Q: What does r²SCAN+rVV10 give for a film of tetragonal HfH2(101) on tetragonal ZnIn2Se4(001)?
A: The minimum distance across the interface d_min is 2.46 Å and the interface dipole (ID) is -0.82 eV.

Task: estimate the DFT-HSE06 result for Ruddlesden-Popper Ca4Ti3O10.
Answer: theoretical minimum direct band gap 4.02 eV

Q: What does r²SCAN+D3(BJ) give for rhombohedral YCa2SbO6 (space group R3, rhombohedral)?
A: The hole eff. mass (directional harmonic avg.) is 3.077 m_e.

Task: estimate the r²SCAN + SOC result for electrons in the conduction band of monoclinic BaYF5 (space group C2/c, monoclinic).
Answer: S at carrier concentration 1e+18 cm⁻³ and T = 600 K -779 μV K⁻¹, S at carrier concentration 1e+19 cm⁻³ and T = 600 K -580 μV K⁻¹, S at carrier concentration 1e+20 cm⁻³ and T = 600 K -382 μV K⁻¹ and S at carrier concentration 1e+21 cm⁻³ and T = 600 K -184 μV K⁻¹

Q: What does r²SCAN+U give for rhombohedral UGeCl6 (space group R-3, rhombohedral)?
A: The magnetization M is 0.25 μB per atom.

Task: estimate the r²SCAN+U result for monoclinic MnSnGeO5 (space group C2/c, monoclinic).
Answer: Néel temperature 9.4 K, mean-field ordering temperature 14 K, TCW -14 K, total magnon bandwidth W_mag 1.4 meV, largest spin-wave velocity 0.86 km s⁻¹ and magnon velocity (minimum) 0.45 km s⁻¹

Q: What does B3LYP give for rhombohedral FrFeF6 (space group R-3m, rhombohedral)?
A: The lowest zone-center optical phonon frequency (negative if imaginary) is 14.26 1/cm.

Task: estimate the DFT-r2SCAN result for the (010) surface of Sr2SnS5 (space group P21212) (ending in S over SrS).
Answer: mean in-plane tensile surface stress 0.0 N/m

Task: estimate the r²SCAN with HSE06 band edges result for a chromium dopant on a lithium site (Cr_Li) in rhombohedral Li8PbO6 (space group R-3, rhombohedral) (18f (0.02, 0.37, 0.88)) (remark: further charges may be stable).
Answer: number of unpaired electrons in the +4 charge state 1, number of unpaired electrons in the +3 charge state 2, number of unpaired electrons in the +1 charge state 2, number of unpaired electrons in the 0 charge state 3, number of unpaired electrons in the -1 charge state 2 and number of unpaired electrons in the -3 charge state 2

Measurements on unstrained Ta2Se (P4/nmm) find a volume of 18.67 Å³/atom (diffraction).
Q: What does DFT (LDA) give for tetragonal Ta2Se (space group P4/nmm, tetragonal) ((001)-plane biaxial strain: +3%)?
A: The atomic volume is 18.6 Å³ per atom.

Q: What does r²SCAN+U give for tetragonal RbBa2Ni2F11 (space group I4/mmm, tetragonal)?
A: The energy above hull (E_hull) is 13 meV atom⁻¹ and the ρ is 4.43 g/cm3.

Q: What does r²SCAN+rVV10 give for CsCl-type RbI?
A: The magnetization M is 0.00 μB per atom.

Q: What does DFT-r2SCAN give for rhombohedral RbScTe2 (space group R-3m, rhombohedral)?
A: The lowest zone-center optical phonon frequency (negative if imaginary) is 67.89 1/cm.

Task: estimate the DFT-r2SCAN result for monoclinic CsC2N5 (space group C2/c, monoclinic) (remark: without LO-TO splitting).
Answer: highest optical phonon frequency at Γ 2297 1/cm

Q: What does r²SCAN with HSE06 band edges give for samarium incorporated on the silver sublattice in delafossite silver aluminate (space group R$\bar{3}$m, #166) (μ$_i$ fixed by the host's decomposition phases) (remark: further charges may be stable)?
A: The defect formation enthalpy with the Fermi energy at midgap is 5.49 eV.

Task: estimate the DFT-r2SCAN result for monoclinic Ni3Pt11 (space group P2/m, monoclinic).
Answer: G 78 GPa and elastic modulus (E) 210 GPa

Task: estimate the DFT-r2SCAN result for tetragonal Pd4CuZn3 (space group I4/mmm, tetragonal).
Answer: plasma frequency ωp 6.17 eV, Fermi velocity vF (rms) 7.99 ×10⁵ m/s, ρλ 11.3 ×10⁻¹⁶ Ω m², minimum plasma energy ħω_p 5.64 eV, maximum Drude plasma frequency 6.42 eV and product of resistivity and electron mean free path along the most favourable axis 9.88 ×10⁻¹⁶ Ω m²

Task: estimate the r²SCAN + SOC result for electrons in WO2F2 (space group Cmcm).
Answer: S at carrier concentration 1e+18 cm⁻³ and T = 600 K -647 μV K⁻¹, S at carrier concentration 1e+19 cm⁻³ and T = 600 K -448 μV K⁻¹, S at carrier concentration 1e+20 cm⁻³ and T = 600 K -251 μV K⁻¹ and S at carrier concentration 1e+21 cm⁻³ and T = 600 K -76 μV K⁻¹

Task: estimate the a dielectric-dependent hybrid + SOC result for the β-AlGaO3/β-(AlxGa1−x)2O3 (x = 0.25) heterojunction, coherently strained to (010)-oriented β-Ga2O3 (remark: this method failed a lab check: barrier for holes).
Answer: valence band offset Ev(β-AlGaO3) − Ev(β-Al0.5Ga1.5O3) -0.078 eV

Q: What does r²SCAN+rVV10 with HSE06 band edges give for an oxygen vacancy defect (v_O) in cubic Ba4O3 (space group P-43m, cubic) (optimal growth conditions for forming the defect) (remark: further charges may be stable)?
A: The defect formation energy at the valence band maximum (q = +2) is 0.69 eV, the defect formation energy at the valence band maximum (q = 0) is 0.09 eV and the defect formation energy at the valence band maximum (q = -2) is 1.30 eV.

Task: estimate the DFT-r2SCAN result for orthorhombic WMo2MnB4 (space group Amm2, orthorhombic).
Answer: absolute value of the spin moment μS at the Mn site (SOC included) 2.63 Bohr magnetons and net spin moment μS from a spin-orbit calculation 2.36 μB per formula unit

Task: estimate the DFT-r2SCAN result for monoclinic Y2C2Te (space group C2/c, monoclinic) (remark: metallic, and in good metals electrons carry most of the heat).
Answer: B/G 2.01, longitudinal sound velocity 4.88 km s⁻¹, vt 2.67 km s⁻¹, mean sound speed 2.98 km s⁻¹, Debye temperature (ΘD) 325 K and minimum lattice thermal conductivity 0.77 W m⁻¹ K⁻¹

Task: estimate the r²SCAN with HSE06 band edges result for a germanium interstitial (Ge_i) in trigonal BaGe4O9 (space group P321, trigonal) (remark: further charges may be stable).
Answer: zero-phonon energy for hole capture at a centre of charge +3 2.67 eV, Franck-Condon shift dFC for capture of a hole by a center of charge +3 1.86 eV, average phonon energy for hole capture in charge state +3 49 meV, S (Huang–Rhys, lower bound) for h⁺ capture at q = +3 37.8 and classical hole capture barrier (q = +3) 0.09 eV

Q: What does a dielectric-dependent hybrid + SOC give for the KNbO3/BiAlxY1−xO3 (x = 0.25) heterojunction, coherently strained to (001)-oriented NdScO3?
A: The valence band offset Ev(KNbO3) − Ev(BiAl0.25Y0.75O3) is -0.916 eV, the theoretical energy gap of KNbO3 is 2.86 eV and the theoretical energy gap of BiAl0.25Y0.75O3 is 3.57 eV.